We ran PET-OMat-S (machine-learned potential) on FePdPt3 (P-1, triclinic) and found that its Debye characteristic temperature from elastic data is 274.6 K.

When MnO2 (I4/m) (element: Mn) is calculated with PBEsol+U+V (U and V by linear response), the highest PBEsol+U+V on-site magnetic moment is 2.78 Bohr magnetons.

When KSnAs (P63mc, hexagonal) is calculated with HSE06, the calculated energy band gap is 0.92 eV. Experimentally, it has an optical gap of 0.65 eV (from a Tauc plot for an indirect gap, at an unstated temperature, by diffuse reflectance).

When Fe3Ni12Zn (P4/mmm, tetragonal) is calculated with r²SCAN+SOC, the magnetocrystalline anisotropy constant is -0.26 MJ/m³ and the spin-only magnetisation is 1.14 T.

When EuZr4S8 (R-3m, rhombohedral) is calculated with r²SCAN, the formation energy per atom is -1.95 eV per atom.

When Sn4GePI(011) (Fdd2, orthorhombic) is calculated with r²SCAN, the specific surface energy is 0.32 J/m².

When ordered Mg0.2Zn0.8Te (P3m1, trigonal) (evaluated at temperature T = 300 K) is calculated with r²SCAN+rVV10, the phonon thermal conductivity is 11 W/mK, the phonon thermal conductivity of the isotopically pure crystal is 11 W/mK, the lattice thermal conductivity of a polycrystal with 100 nm grains is 4.4 W/mK, the phononic thermal diffusivity is 7.9 mm²/s, the ρc_v is 1.36 MJ/(m³ K) and the heat-capacity-weighted anharmonic phonon linewidth as a percentage of frequency is 1.0.

We ran r²SCAN+U on Cr2(PO4)3 (R-3c, rhombohedral) and found that its volume dependence of the magnetic moment, ∂ln m/∂ln V is 0.72 and its hydrostatic bulk modulus is 52.9 GPa.

When Ta3B2 (P4/mbm, tetragonal) (ε_biax = -4.5% in the (110) plane, all other strains zero) is calculated with r²SCAN, the average nearest-neighbour interatomic distance is 2.176 Å, the shortest B nearest-neighbour distance is 1.807 Å and the d_max from B to its first coordination shell is 1.896 Å.

We ran r²SCAN on Fe2Pd8Bi (C2/m, monoclinic) and found that its elastic stiffness constant C44 is 58.7 GPa, its elastic stiffness constant C55 is 28.7 GPa, its elastic stiffness constant C66 is 60.2 GPa, its elastic stiffness constant C15 is -14.1 GPa, its elastic stiffness constant C25 is 5.8 GPa and its elastic stiffness constant C35 is 9.0 GPa.

When Al on Sn's site in SnGe3O8 (Immm) is calculated with r²SCAN with HSE06 band edges (remark: further charges may be stable), the PL FWHM (300 K, electron capture, initial charge 0) is 0.69 eV.

We ran r²SCAN on Pd7Au2 (P-31m, trigonal) and found that its magnetization M is 0.22 μB/atom.